Calculated properties

Q: What does r2SCAN give for SrAl2Si2O8 (space group P-3c1, #165) (at 600 K)?
A: The phonon thermal conductivity in the a direction inside one 100 nm grain is 3.6 W/m-K, the single-grain lattice thermal conductivity κ_l (b axis, 100 nm grain) is 3.6 W/m-K and the κ_L along c in a single 100 nm grain is 2.0 W/m-K.

Q: What does r²SCAN+rVV10 give for Ba5Mg2Sb5F (space group Cmcm, #63)?
A: The B/G is 1.58, the longitudinal sound velocity v_L is 3.66 km/s, the shear sound velocity is 2.14 km/s, the average elastic wave velocity v_m is 2.37 km/s, the Debye temperature (Θ_D) is 218 K and the glass limit of κ_lat is 0.42 W/m-K.

Task: estimate the HSE06 result for YNi2Cu (space group R-3m, #166).
Answer: theoretical band gap 0.00 eV

Q: What does r2SCAN give for Y4GaGe3 (space group Pmm2, #25)?
A: The Y-4d N(E_F) per eV per Y atom is 0.79, the Ga-4s N(E_F) per eV per Ga atom is 0.011, the Ga-4p N(E_F) per eV per Ga atom is 0.28, the Ge-4s N(E_F) per eV per Ge atom is 0.007 and the Ge-4p N(E_F) per eV per Ge atom is 0.17.

Q: What does vdW-DF2 give for Co2TiSi (space group Fm-3m, #225)?
A: The unit-cell edge length a is 5.856 angstrom.
In the lab, it shows a = 5.744 Å (powder XRD).

Q: What does r2SCAN give for MgTiPd2Cu2Al2 (space group P-4m2, #115)?
A: The Fermi-level density of states is 0.39 per eV per atom.

Task: estimate the r2SCAN result for MnCr2Se3S (space group Cm, #8).
Answer: number of electrons in occupied 3d states per Mn atom 5.3, barycentre of the filled part of the Mn 3d band referenced to the valence band edge E_v -3.17 eV, number of electrons in occupied 3d states per Cr atom 4.7, barycentre of the filled part of the Cr 3d band referenced to the valence band edge E_v -2.34 eV, number of electrons in occupied 4p states per Se atom 4.7 and barycentre of the filled part of the Se 4p band referenced to the valence band edge E_v -3.10 eV

Task: estimate the HSE06 result for a La-for-Zr substitution in O-Zr-Al glass (18.2 at.% Zr and 18.2 at.% Al, balance O) (mean over sites) (remark: this method missed its lab check; a learned potential made the glass; only 3 of 6 sites gave a value).
Answer: vertical trap level above the valence band edge for q = 0 → -1 3.01 eV and E_CBM − ε_vert(0→-1) 2.18 eV

Task: estimate the PBEsol result for tetragonal zircon BiVO4 (space group I4_1/amd, #141) (+1.6% biaxial strain in the (001) plane).
Answer: min. optical phonon freq. at Γ (imag. as negative) 69.46 cm-1, direction-averaged optical dielectric constant 5.657, n_avg (long-wavelength limit, mean over directions) 2.378 and birefringence Δn (n_e − n_o) 0.373
Experiment gives unstrained BiVO4 (phase not stated) a refractive index of 2.45 (at 670 nm, mean index).

Q: What does r2SCAN give for Ba4CaB3N6 (space group Im-3m, #229) (remark: metallic, and in good metals electrons carry most of the heat)?
A: The B/G is 2.92, the longitudinal sound velocity v_L is 4.83 km/s, the shear sound velocity is 2.34 km/s, the average elastic wave velocity v_m is 2.63 km/s, the Debye temperature (Θ_D) is 301 K and the glass limit of κ_lat is 0.78 W/m-K.

Q: What does r2SCAN give for BaYNi2P2 (space group P-3m1, #164)?
A: The interband contribution to ε_2 at 3 eV is 5.2 and the interband contribution to ε_2 at 5 eV is 6.6.

Q: What does HSE06 give for NiCo2Te4 (space group I4_1/amd, #141)?
A: The average DOS within approximately ±0.4 eV of the Fermi level is 0.314 states/eV per atom.